Task: estimate the HSE12s result for Ta5C3As2 [R-3m].
Answer: D(E) averaged from about 0.2 eV below to about 0.2 eV above EF 0.279 states/eV per atom

Q: What does r2SCAN with HSE06 band edges give for a missing Ca atom in Al2Ca3N4 [C2/c] (Wyckoff position 4e at (0, 0.1, 0.25))?
A: The (2-/-) defect level above the top of the valence band is 0.79 eV and the (2-/-) defect level below the bottom of the conduction band is 2.96 eV.

Task: estimate the r2SCAN result for TiLuNO2 [I2_12_12_1] (lattice fixed to that of LaTiNO2) (remark: doubtful: two programs disagree under PBEsol).
Answer: lowest zone-centre optic mode frequency (negative when imaginary) -128.0 cm^-1

Task: estimate the r2SCAN result for Hf2Pd2GaBi [I-42d].
Answer: shear modulus 54.5 GPa, Young's modulus E 143 GPa, Poisson's ratio ν 0.31, volumetric mass density 11.3 g/cm³, bulk modulus 127 GPa and AU 0.28

Task: estimate the r2SCAN result for Al9Ca5 [R-3m].
Answer: electron occupation of the 3p subshell per aluminum atom 2.6 and EF-referenced center of mass of the occupied Al 3p partial DOS -2.68 eV

Q: What does r2SCAN give for Mn6Ta5Hf [Cmmm]?
A: The interband part of Im ε(ω) at a photon energy of 3 eV is 30 and the interband part of Im ε(ω) at a photon energy of 5 eV is 14.

Task: estimate the r2SCAN result for Ta2KRbTe2O12 (021) [C222_1] (remark: may be polar).
Answer: surface energy per unit area 1.2 J/m2

Q: What does PET-MAD-S 1.6 (machine-learned potential) give for BiSnCuTe3 [P2_1/m]?
A: The enthalpy of formation is -0.2 eV per atom.

Task: estimate the r2SCAN with spin–orbit coupling result for p-type conduction in AgY2F7 [R-3m] (remark: The holes are so heavy that they may hop rather than move in bands, which the calculation assumes).
Answer: (S²σ/τ)_max at T = 300 K 4.2 ×10¹⁰ W/(m K² s), (S²σ/τ)_max at T = 600 K 8.1 ×10¹⁰ W/(m K² s) and (S²σ/τ)_max at T = 900 K 8.6 ×10¹⁰ W/(m K² s)

Task: estimate the r2SCAN result for Co5Fe [C2/m].
Answer: shear modulus 79.6 GPa, Young's modulus E 211 GPa, Poisson's ratio ν 0.33, volumetric mass density 8.83 g/cm³, bulk modulus 205 GPa and AU 2.9

Task: estimate the r2SCAN result for PdCo6Ti5 [Cmmm].
Answer: orbital-resolved DOS at EF for Ti 3d (eV⁻¹ per Ti atom) 0.56, orbital-resolved DOS at EF for Co 3d (eV⁻¹ per Co atom) 0.29 and orbital-resolved DOS at EF for Pd 4d (eV⁻¹ per Pd atom) 0.27

Task: estimate the r2SCAN+rVV10 result for Se2F [P1].
Answer: electron occupation of the 4p subshell per selenium atom 3.5, occupied Se 4p band center relative to the valence band maximum -3.38 eV, electron occupation of the 2p subshell per fluorine atom 5.5 and occupied F 2p band center relative to the valence band maximum -4.02 eV

Q: What does r2SCAN give for Ga2Al2GeO8 [C2/m]?
A: The gallium phonon band centre is 264 cm^-1, the aluminum phonon band centre is 416 cm^-1, the germanium phonon band centre is 284 cm^-1 and the oxygen phonon band centre is 521 cm^-1.

Q: What does r2SCAN give for NiPt6Ge [Fmmm]?
A: The intraband plasma frequency is 4.87 eV, the rms Fermi velocity ⟨v_F²⟩^(1/2) is 4.22 ×10⁵ m/s, the ρλ is 9.96 ×10⁻¹⁶ Ω m², the ωp,min is 4.13 eV, the maximum Drude plasma frequency is 5.89 eV and the resistivity–mean free path product along the best axis is 7.10 ×10⁻¹⁶ Ω m².

Task: estimate the r2SCAN result for RhZn2Ga [P63/mmc].
Answer: electron occupation of the 4d subshell per rhodium atom 8.7, EF-referenced center of mass of the occupied Rh 4d partial DOS -2.69 eV, electron occupation of the 3d subshell per zinc atom 10, EF-referenced center of mass of the occupied Zn 3d partial DOS -7.32 eV, electron occupation of the 4s subshell per gallium atom 1.4 and EF-referenced center of mass of the occupied Ga 4s partial DOS -6.84 eV

Task: estimate the HSE06+D3(BJ) result for C12H8N2Te4 [P-1] ((001)-plane biaxial strain: +2%, cell clamped out of plane).
Answer: calculated band-gap energy 0.0 eV

Task: estimate the r2SCAN result for CoMg2Sc6 [Amm2].
Answer: Co atomic magnetic moment μ(Co) 1.07 μB

Task: estimate the r2SCAN result for Ga3Zn4CuSr2 [P-4m2].
Answer: electron occupation of the 4p subshell per gallium atom 3.3 and EF-referenced center of mass of the occupied Ga 4p partial DOS -2.27 eV

Task: estimate the r2SCAN result for Zn13Co [C2/m].
Answer: dν/dP of the highest-wavenumber mode 5.3 cm-1/GPa, mode Grüneisen parameter of the highest-frequency phonon 2.03, minimum mode Grüneisen parameter γ_min (ω ≥ 50 cm-1) 0.4 and volumetric elastic modulus 102 GPa

Q: What does r2SCAN+rVV10 with HSE06 band edges give for P63/mmc InSe(0001) on P42/nmc Zn3P2(101)?
A: The valence-band offset (InSe minus Zn3P2) is -1.31 eV and the conduction-band offset (InSe minus Zn3P2) is -1.36 eV.

Task: estimate the r2SCAN with HSE06 band edges result for Zn on the Si site in Zn2SiO4 phase III (remark: further charges may be stable).
Answer: number of unpaired electrons (q = 0) 2, number of unpaired electrons (q = -1) 1 and number of unpaired electrons (q = -2) 0.00

Task: estimate the r2SCAN result for alpha-Cr2O3.
Answer: a-axis length 4.946 Å and length of lattice vector c 13.647 Å
In the lab, Cr2O3 (R-3c) shows a = 4.958, c = 13.59 Å (298 K, diffraction).

Q: What does PBEsol+DMFT give for CuTa2O6 [P-1] (remark: not the ground state)?
A: The largest paramagnetic-state d-shell local moment at long times is 0.878 μB and the largest instantaneous d-shell moment m_inst is 0.953 μB.

Task: estimate the r2SCAN+SOC result for the (110) surface of Mg4ZrAg5 [P4/mmm] (9.0 Å film).
Answer: calculated band-gap energy 0.0 eV